DFT results

## SnBa [Cmcm, No. 63]
r2SCAN results
mean atomic volume: 40.0 Å³ per atom
expt.: volume 38.53 Å³/atom (diffraction)

## Ta3VW2C3 [P3m1]
r2SCAN+rVV10 results
mean atomic volume: 12.8 Å³ per atom

## PtHfS3Te [P3m1, No. 156]
BEEF-vdW results
mean atomic volume: 25.2 Å³ per atom

## Ga2Mn5N [Cmmm, No. 65]
r2SCAN results
mean atomic volume: 12.9 Å³ per atom